Compound; Space group; System; lab value; Method; Remark; Result
CdSbP; C2; -; -; HSE06+SOC; -; "undoped carriers of each sign (600 K) 3.2e+16 per cm³; undoped carriers of each sign (900 K) 6.4e+17 per cm³"
Na₂TcI₆; R-3, No. 148; -; -; r²SCAN+rVV10 shifted to the HSE06 gap; -; "refractive index at long wavelengths 2.39; electronic permittivity 5.70; refractive index at 589 nm 3.26; birefringence at long wavelengths 0.067; birefringence at 589 nm 0.365; onset of direct absorption at 1 per μm 1.97 eV"
MoRh₆Ir₂; C2/m, No. 12; -; -; r²SCAN; -; states at Fermi level with spin-orbit coupling 0.91 per eV per atom
tetragonal V₃S(110)/cubic TaN(100) junction; -; -; -; r²SCAN+rVV10; -; "work of separation 3.77 J/m²; shortest distance across 2.01 Å; contact potential 0.52 eV"
stannite Ag₂CoSnS₄; -; biaxial ε∥ = -0.8%, (100) plane; -; HISS; -; "largest spin moment on one atom 2.644 μB; energy relative to the unstrained cell 0.485 meV/atom; mean in-plane stress, positive in tension -0.428 GPa"
double perovskite Cs₂NaInF₆; -; -; -; r²SCAN; -; "shear modulus 22 GPa; Young's modulus 56 GPa"
AgCd₂InSe₄; I-42m, No. 121; silver vacancy defect, in the growth limit that most favours this defect; -; r²SCAN+rVV10 with HSE06 band edges; -; "formation energy with Fermi level at valence band top (charge +1) 1.40 eV; formation energy with Fermi level at valence band top (charge 0) 1.06 eV; formation energy with Fermi level at valence band top (charge -1) 1.13 eV"
NbRuFeIn; F-43m, No. 216; biaxial ε∥ = +3%, (001) plane; -; LAK; -; calculated smallest direct gap 0.406 eV
molybdenum(VI) oxide (MoO₃); Cmcm, No. 63; +1% strain applied along the [010] axis; MoO3 (orthorhombic alpha-MoO3, Pnma): smallest direct gap 3.2 eV (nanostructure, diffuse reflectance spectroscopy); HSE06; -; calculated smallest direct gap 1.924 eV
AgSn; I4₁/amd, No. 141; -; -; HSE06; -; "density of states within about 0.2 eV of the Fermi level 0.321 states/eV per atom; mean Fermi velocity 10.39 10⁵ m/s"
Cu₃Sn₂Bi; P6₃/mmc, No. 194; -; -; MACE-MPA-0 (machine-learned potential); -; bulk modulus 66 GPa
hexagonal AuSn(10-10)/monoclinic La₂SiO₅(010) junction; -; -; -; r²SCAN+rVV10; this method failed a lab check: work of separation; work of separation 0.67 J/m²
Cr₂NiIr₂; C2/m, No. 12; -; -; r²SCAN; -; states at the Fermi level 0.74 per eV per atom
ZnRh₂Se₄; Fd-3m, No. 227; negative charge carriers (e⁻); -; r²SCAN+SOC; The undoped crystal's own electrons and holes change the coefficient by 10 μV/K or more up to 10¹⁸ per cm³ at 600 K and up to 10¹⁹ at 900 K, and the second set's often at heavier doping and lower temperature too. Those values hang on the gap, and on giving electrons and holes the same relaxation time. r2SCAN usually makes a gap too narrow. HSE06 gives these bands a gap of 1.17 eV; "highest power factor over relaxation time (300 K) 12 ×10¹⁰ W/(m K² s); highest power factor over relaxation time (600 K) 45 ×10¹⁰ W/(m K² s); highest power factor over relaxation time (900 K) 81 ×10¹⁰ W/(m K² s)"
SrTiF₅; C2/c, No. 15; -; -; GW (G0W0@r²SCAN); -; calculated band gap 4.86 eV
tritin tetroxide (Sn₃O₄); Pbam, No. 55; evaluated at temperature T = 300 K; -; r²SCAN; -; "median free path (heat carriers) 35 nm; median speed (heat carriers) 2.3 km/s; median lifetime (heat carriers) 13 ps"
C₉H₁₃ClCuN₂O₃; P2₁, No. 4; -; -; r²SCAN+rVV10; -; "electron density of states mass 9.8 m_e; effective density of conduction states at 300 K 7.7e+20 per cm³; distance to the next conduction band of its spin 0.00 eV; distance to the conduction bottom of the other spin 1.29 eV; hole mass 5.9 m_e; hole density of states mass 9.3 m_e"
CsHF; C2/m; at 1.5 GPa; -; GGA-PBEsol; -; volume 19.9 Å³ per atom
Y4InS3; I4/mmm; -; -; GGA-PBEsol; -; bulk modulus 82 GPa
Rb₂PaI₆; Fm-3m, No. 225; -; -; r²SCAN+rVV10; -; volume 45.5 Å³ per atom
CsGd(CO3)2; P-1; -; -; r²SCAN shifted to the HSE06 gap; -; "refractive index at 589 nm (at 28° from b) 1.65; refractive index at 589 nm (at 49° from a) 1.66; refractive index at 589 nm (at 24° from c) 1.71"
BiV₂Te₃I (01-13); P3m1, No. 156; -; -; r²SCAN+D4; may be polar; surface energy 0.52 J/m²
A15 trivanadium silicide; Pm-3n, No. 223; Au in dilute solid solution; -; r²SCAN; it replaces Si; "heat of solution at saturation -0.08 eV; change of volume 5.3 Å³ per solute atom"
Y₄ScAg₅; P4/mmm, No. 123; -; -; r²SCAN; -; "reflectance (450 nm) 35 %; reflectance (550 nm) 38 %; reflectance (633 nm) 50 %; reflectance (650 nm) 53 %"